1. ordered Ta$_{0.5}$Nb$_{0.5}$C in P3m1, No. 156, at the lattice parameters of TaNbN$_{2}$: rev-vdW-DF2 electronic DOS in a window of about ±0.2 eV centered on the Fermi energy 0.683 states/eV per atom
2. ZrTaNb$_{2}$N$_{4}$ in P4mm, No. 99: GGA-PBE electronic DOS in a window of about ±0.2 eV centered on the Fermi energy 0.424 states/eV per atom
3. NaCl-type HfC, +1% biaxial strain parallel to (110): LDA electronic DOS in a window of about ±0.2 eV centered on the Fermi energy 0.147 states/eV per atom, direction-averaged Drude plasma frequency 3.507 eV, ρ × λ (directional average) 27.47 10⁻¹⁶ Ω m²
4. bcc Ta, under biaxial strain of +3% in the (001) plane, other dimensions fixed: r²SCAN electronic DOS in a window of about ±0.2 eV centered on the Fermi energy 1.340 states/eV per atom, average Fermi velocity 5.713 10⁵ m/s, direction-averaged Drude plasma frequency 8.218 eV, basal-plane Drude plasma energy ħω_p 8.088 eV, Drude plasma energy ħω_p along the c axis 8.471 eV, ρ × λ (directional average) 4.653 10⁻¹⁶ Ω m² [experimental value: unstrained Ta (Im-3m): plasma energy 6.2 eV, plasma energy 7.2 eV (295 K, Drude fit)]
5. ScCu2Al in Fm-3m, on the lattice of ScCu2Ga: LDA electronic DOS in a window of about ±0.2 eV centered on the Fermi energy 0.375 states/eV per atom, average Fermi velocity 5.692 10⁵ m/s, modulus of rigidity (Hill average) 60.73 GPa, E$_{Hill}$ 158.8 GPa, elastic modulus C$_{11}$ 187.9 GPa, elastic modulus C$_{12}$ 112.2 GPa
6. NbZrN$_{2}$ in P$\bar{6}$m2, No. 187: GGA-PBEsol electronic DOS in a window of about ±0.2 eV centered on the Fermi energy 0.377 states/eV per atom, direction-averaged Drude plasma frequency 4.277 eV, basal-plane Drude plasma energy ħω_p 3.556 eV, Drude plasma energy ħω_p along the c axis 5.439 eV, ρ × λ (directional average) 12.88 10⁻¹⁶ Ω m², ab-plane ρ × λ 18.26 10⁻¹⁶ Ω m²
7. AlTaC$_{2}$ in R$\bar{3}$m, No. 166: GGA-PBE electronic DOS in a window of about ±0.2 eV centered on the Fermi energy 0.158 states/eV per atom, average Fermi velocity 7.407 10⁵ m/s
8. RuCoNiSi$_{6}$ in I4mm, No. 107, at 3 GPa: GGA-PBEsol electronic DOS in a window of about ±0.2 eV centered on the Fermi energy 0.355 states/eV per atom
9. Nb$_{2}$SiAs in P6$_{3}$/mmc, No. 194: GGA-PBEsol electronic DOS in a window of about ±0.2 eV centered on the Fermi energy 0.407 states/eV per atom, modulus of rigidity (Hill average) 84.68 GPa, E$_{Hill}$ 216.8 GPa, elastic modulus C$_{11}$ 229.9 GPa, elastic modulus C$_{12}$ 114.8 GPa, elastic modulus C$_{13}$ 134.8 GPa
10. Nb$_{2}$MoGe$_{2}$Si$_{4}$ in Cm, No. 8: GGA-PBE electronic DOS in a window of about ±0.2 eV centered on the Fermi energy 0.310 states/eV per atom
11. AlB2-type NbB2 in P6/mmm: r²SCAN electronic DOS in a window of about ±0.2 eV centered on the Fermi energy 0.337 states/eV per atom, average Fermi velocity 8.423 10⁵ m/s, direction-averaged Drude plasma frequency 8.658 eV, basal-plane Drude plasma energy ħω_p 8.568 eV, Drude plasma energy ħω_p along the c axis 8.835 eV, ρ × λ (directional average) 6.005 10⁻¹⁶ Ω m²
12. IrO$_{2}$, 2D sheet: rev-vdW-DF2 electronic DOS in a window of about ±0.2 eV centered on the Fermi energy 0.874 states/eV per atom